DFT results

Sc4GaN5 (I4/m) / r2SCAN / compression modulus 213 GPa
GeO2 (I4/m) / PBEsol / compression modulus 135 GPa [measured: GeO2 (P42/mnm): bulk modulus = 259 GPa (single crystal, ultrasonics)]
HfFeRh2 (I4/mmm) / r2SCAN / compression modulus 198 GPa
Ba2MgRh4Sb3 (P-4m2, no. 115) / r2SCAN / compression modulus 90 GPa
BiSc2TaO8 (Cmmm) / r2SCAN / compression modulus 186 GPa
Ti2SeS3 (Pm, no. 6) / r2SCAN+rVV10 / compression modulus 40 GPa
La2Cu7Al12 (P-3, no. 147) / r2SCAN / compression modulus 98 GPa
melilite-type Er2Be2GeO7 / r2SCAN / compression modulus 171 GPa
InGeTe (R-3m) / r2SCAN / compression modulus 21 GPa
Cd4BeS5 (I-4) / r2SCAN / compression modulus 66 GPa
CoNi2Ga2Ge (Amm2, no. 38) / r2SCAN / compression modulus 157 GPa
Ca2FeCrO5 (Pnma, no. 62) / r2SCAN+U / compression modulus 144 GPa
Sr2Bi2Ti2OF2 (I4/mmm, no. 139) / r2SCAN / compression modulus 68 GPa
ZrFeCoGa (F-43m) / r2SCAN / compression modulus 188 GPa
Ba2Fe2O5 (C2/c) / r2SCAN+U / compression modulus 79 GPa
Zr2Zn2Sn (Cmmm, no. 65) / PET-OMat-S (machine-learned potential) / compression modulus 98 GPa
BiTaO4 (Pnc2, no. 30) / r2SCAN / compression modulus 109 GPa
CaIn2Se4 (I422, no. 97) / r2SCAN+rVV10 / compression modulus 36 GPa
ZrCo2Si2 (I4/mmm, no. 139) / r2SCAN / compression modulus 200 GPa
IFCl2 (P-1) / r2SCAN+D3(BJ) / compression modulus 10 GPa
BaSrCu4V4O16 (I-42d) / r2SCAN+U / compression modulus 67 GPa
HfFe5 (F-43m, no. 216) / r2SCAN / compression modulus 167 GPa
CuBS2 (I-42d, no. 122) / r2SCAN+rVV10 / compression modulus 127 GPa
Sc7IrBr12 (R-3, no. 148) / r2SCAN+rVV10 / compression modulus 27 GPa
MnFePo2 (Pccm) / r2SCAN+rVV10 / compression modulus 20 GPa
Mg4Sb2O (I4/mmm, no. 139) / r2SCAN / compression modulus 69 GPa
Cr2NiB2 (Immm, no. 71) / MACE-MPA-0 (machine-learned potential) / compression modulus 275 GPa
PdAu2F8 (P21/c, no. 14) / r2SCAN / compression modulus 28 GPa
LiB6O9F (Pna21, no. 33) / r2SCAN / compression modulus 33 GPa
CeMn3Cr4O12 (Im-3, no. 204) / r2SCAN+U / compression modulus 219 GPa
Pd3Cu (Pm-3m) / PBEsol / compression modulus 196 GPa
YHf2 (R-3m, no. 166) / PBEsol / compression modulus 76 GPa